crystal, symmetry, case, theory, remark, result, experimental value
Ta3NbRu4Sb4, P-43m, -, PET-OMAD-S (machine-learned potential), -, enthalpy of formation -0.37 eV/atom, -
hexagonal diamond silicon, P6_3/mmc, -, GFN1-xTB (tight binding), without LO-TO splitting, highest-frequency Γ mode without LO–TO splitting 439 1/cm, "highest zone-centre phonon 516 cm⁻¹ (4-layer polytype, powder, Raman at room temperature)"
Ba2PbI6, Immm, -, r2SCAN+rVV10, -, calculated band gap 2.80 eV, -
YSc2B2N3, Cmmm, -, PBEsol, -, ρ_calc 4.61 g/cc; electronic density of states at the Fermi level N(EF) 0.20 per eV per atom, -
BiSbSe3, R3m, "sheet, 2 layers", PBE+D3(BJ), -, energy of cleavage 0.41 J m-2, -
Ca3O2(OH)2, P6_3mc, -, the Bethe-Salpeter equation (on r2SCAN's bands), -, Eb^BSE (lowest singlet exciton) 0.671 eV; first bright exciton energy above S1 26 meV; splitting between the lowest singlet and the first non-dark singlet 26 meV; total oscillator strength per unit volume of the lowest-energy bright exciton 7.06 per nm³; oscillator strength of the first bright exciton along its strongest polarization direction 10.6 per nm³; exciton singlet–triplet splitting 84.6 meV, -
C, R-3m, -, LDA, -, wavenumber of the lowest-lying optical phonon at the Brillouin zone centre (negative if imaginary) 16.40 1/cm, -
NaSb3O4I2, P1, -, r2SCAN, -, calculated smallest direct gap 2.84 eV, -
PtAl4, I4/mmm, -, PBEsol, -, electronic density of states near the Fermi level (within about 0.2 eV) 0.385 states/eV per atom; modulus of rigidity (Hill average) 49.10 GPa; VRH Young's modulus 128.2 GPa; C11 161.7 GPa; C12 93.81 GPa; C13 66.89 GPa, -
β-Mg3As2, P-3m1, +1% biaxial strain in the (10-10) plane, PBEsol, doubtful, static dielectric constant κ 24.8, -
ScHO2, Cmc2_1, -, vdW-DF-cx, doubtful, mh* (harmonic average over directions) 1.152 m₀, -
Heusler Rh2MnGe, Fm-3m, -, r2SCAN, -, ρ_calc 10.07 g/cc; energy relative to competing phases -15 meV/atom; cohesion energy 5.08 eV/atom; electronic density of states at the Fermi level N(EF) 0.28 per eV per atom, -